formula & space group & functional & mass enhancement by DMFT & electronic heat capacity coefficient γ by DMFT, per formula unit [mJ/(mol K²)] & largest instantaneous local moment along one axis by DMFT [μB] & paramagnet's largest lasting local moment along one axis by DMFT [μB] & gap of the paramagnet by DMFT [eV] & measured \\
\hline
orthorhombic CaVO3 & Pnma & PBEsol+DMFT at 600 K, paramagnetic & 1.99 & 12.7 & 1.58 & 0.55 & 0.0 & Sommerfeld coefficient = 9.25 mJ/(mol K²) (below 20 K, by heat-pulse calorimetry, on a polycrystal) \\